DFT (PBEsol) predicts that the copper thallium selenide CuTlSe$_2$ [I-42d] has an average linear CTE at room temperature of 7.279 10⁻⁶/K, a Grüneisen γ(300 K) of 0.773, a C$_p$ at room temperature of 96.72 J/(mol K) and a S(298.15 K) of 171.48 J/(mol K). In the lab, CuTlSe2 (I-42d) shows a standard entropy of 176.1 J/(mol K) (298 K, EMF).

r2SCAN meta-GGA gives the indium gallium nitride In$_3$GaN$_4$ [P-43m] an average linear CTE at room temperature of 3.839 10⁻⁶/K, a Grüneisen γ(300 K) of 0.798, a C$_p$ at room temperature of 152.88 J/(mol K) and a S(298.15 K) of 166.96 J/(mol K).

PET-OMAD-S (machine-learned potential) gives the magnesium beryllium selenide MgBe$_3$Se$_4$ [P-43m] an average linear CTE at room temperature of 6.742 10⁻⁶/K, a Grüneisen γ(300 K) of 0.744, a C$_p$ at room temperature of 167.84 J/(mol K) and a S(298.15 K) of 198.88 J/(mol K).

PET-OMAD-S (machine-learned potential) predicts that hcp Ru has an average linear CTE at room temperature of 5.629 10⁻⁶/K, a Grüneisen γ(300 K) of 1.919, a C$_p$ at room temperature of 23.17 J/(mol K) and a S(298.15 K) of 26.81 J/(mol K). As measured, it has a linear thermal expansion coefficient of 6.4 10⁻⁶/K (polycrystal, 298 K, CRC Handbook value), a heat capacity of 24.1 J/(mol K) (293 K) and a standard entropy of 29 J/(mol K) (298 K).